Benchmark for alpha-Co (P63/mmc)

Longitudinal speed of sound. In the lab it is 5.827 km/s (298 K). Calculations give 6.12 km/s with revPBE, 5.505 km/s with PET-OMat-S (machine-learned potential), 6.27 km/s with DFT-PBE, 6.771 km/s with DFT (LDA), 6.45 km/s with optB86b-vdW, 6.52 km/s with revPBE+D3, 6.548 km/s with DFT-PBEsol, 6.09 km/s with BEEF-vdW, 5.895 km/s with MEAM (force field), 5.83 km/s with vdW-DF2, 5.621 km/s with EAM (force field), 5.943 km/s with DFT-r2SCAN, 6.3 km/s with optB88-vdW and 6.48 km/s with PBE+D3.

Lattice constant c. Measurements give 4.09 Å (hcp, 298 K), 4.069 Å (α, hP2, 298 K) and 4.1 Å (α, hcp). Calculations give 3.995 Å with vdW-DF3-opt2, 4.045 Å with r2SCANh, 4 Å with rev-vdW-DF2, 4.046 Å with B3LYP, 3.915 Å with DFT (LDA), 4.089 Å with BLYP, 3.995 Å with optB86b-vdW, 4.017 Å with DFT-r2SCAN, 4.027 Å with DFT-PBE, 4.11 Å with PBE0, 4.005 Å with r2SCAN+D4, 4.122 Å with vdW-DF2, 3.962 Å with DFT-PBEsol and 4.468 Å with DFT-HSE06.

Heat capacity at 300 K. In the lab it is 24.8 J/(mol K) (heat capacity, hexagonal, 293 K), 5.95 cal/(mol K) (heat capacity, hcp), 25.6 J/(mol K) (heat capacity, 273 to 373 K) and 24.7 J/(mol K) (heat capacity, 273 to 373 K). Calculations give 24.6 J/(K mol Co) with DFT-r2SCAN.

Band gap. Measurements give 0 eV (a metal, no gap). Calculations give 0.00 eV with DFT (LDA), 0.00 eV with PBEsol+SOC, 0.00 eV with revPBE, 0.00 eV with TASK, 0.00 eV with HSEsol, 0.00 eV with TM, 0.00 eV with DFT-PBE, 0.00 eV with DFT-r2SCAN, 0.00 eV with vdW-DF, 0.00 eV with AM05, 0.00 eV with PW91, 0.00 eV with DFT-PBEsol, 0.00 eV with DFT-HSE06 and 0.00 eV with optB88-vdW.

Bulk modulus. Experiment gives 182.4 GPa (hexagonal, single crystal, 293 K, adiabatic, from single-crystal elastic constants, Voigt average), 181.5 GPa and 191.4 GPa (hcp). Calculations give 232 GPa with vdW-DF3-opt2, 217 GPa with rVV10, 236 GPa with revPBE+D3, 213 GPa with r2SCAN, Reuss's bound at 300 K, 272.9 GPa with DFT (LDA), 244.9 GPa with DFT-PBEsol, 201.2 GPa with MACE-MPA-0 (machine-learned potential), 195 GPa with RPBE, 150.6 GPa with PET-OMat-S (machine-learned potential), 245 GPa with OFR2, 188.8 GPa with EAM (force field), 215 GPa with DFT-PBE, 245 GPa with AM05 and 220.4 GPa with DFT-r2SCAN.

Lattice thermal conductivity at 300 K. In the lab it is 105 W/(m K) (thermal conductivity, 273 K) and 96 W/(m K) (thermal conductivity, hcp). Calculations give 23 W/(m K) with DFT-r2SCAN.

Volume. In the lab it is 11.08 Å³/atom (diffraction) and 11.07 Å³/atom (diffraction). Calculations give 10.33 Å³/atom with DFT-PBEsol, 10.49 Å³/atom with PBEsol, at 300 K with vibrations, on the crystal relaxed again in that, 10.62 Å³/atom with DFT-r2SCAN, 12.68 Å³/atom with PBE0, 10.29 Å³/atom with AM05, 12.08 Å³/atom with DFT-HSE06, 12.83 Å³/atom with r2SCAN0, 10.4 Å³/atom with MS2, 10.01 Å³/atom with DFT (LDA), 11.08 Å³/atom with BEEF-vdW, 11.35 Å³/atom with BLYP, 10.58 Å³/atom with optB86b-vdW, 10.81 Å³/atom with SevenNet-l3i5 (machine-learned potential) and 10.85 Å³/atom with DFT-PBE.

Young's modulus. In the lab it is 206 GPa (hcp) and 211 GPa (in tension). Calculations give 215 GPa with r2SCAN0, 300 GPa with PBE+D3, 340.6 GPa with DFT (LDA), 290 GPa with rev-vdW-DF2, 311.4 GPa with DFT-PBEsol, 231.8 GPa with PET-OMat-S (machine-learned potential), 294 GPa with vdW-DF3-opt2, 247 GPa with RPBE, 90.91 GPa with CHGNet 0.3.0 (machine-learned potential), 212 GPa with vdW-DF2, 212.7 GPa with DFT-r2SCAN, 221.3 GPa with MEAM (force field), 270 GPa with DFT-PBE and 311 GPa with revPBE+D3.

Debye temperature. Measurements give 445 K (compiled low-temperature limit) and 385 K (moderate-temperature value). Calculations give 510 K with optB88-vdW, 456 K with vdW-DF2, 544.7 K with DFT-PBEsol, 565.9 K with DFT (LDA), 292.4 K with CHGNet 0.3.0 (machine-learned potential), 509 K with DFT-PBE, 549 K with AM05, 529 K with vdW-DF3-opt2, 461.5 K with MEAM (force field), 397.9 K with SevenNet-0 (machine-learned potential), 492 K with BEEF-vdW, 446.5 K with DFT-r2SCAN, 523 K with OFR2 and 495 K with revPBE.

C44. In the lab it is 75.5 GPa (hcp, single crystal, 298 K), 78.3 GPa (hcp, single crystal), 75.3 GPa (hcp, single crystal, 298 K) and 76 GPa (hcp, single crystal). Calculations give 65.12 GPa with EAM (force field), 68.47 GPa with SevenNet-0 (machine-learned potential), 17.27 GPa with CHGNet 0.3.0 (machine-learned potential), 95 GPa with rVV10, 79.2 GPa with BLYP, 90 GPa with revPBE, 95.6 GPa with DFT-PBE, 85.2 GPa with DFT-r2SCAN, 111.1 GPa with DFT-PBEsol, 104 GPa with vdW-DF3-opt2, 119.3 GPa with DFT (LDA), 106 GPa with OFR2, 80.29 GPa with PET-OMat-S (machine-learned potential) and 113.4 GPa with AM05.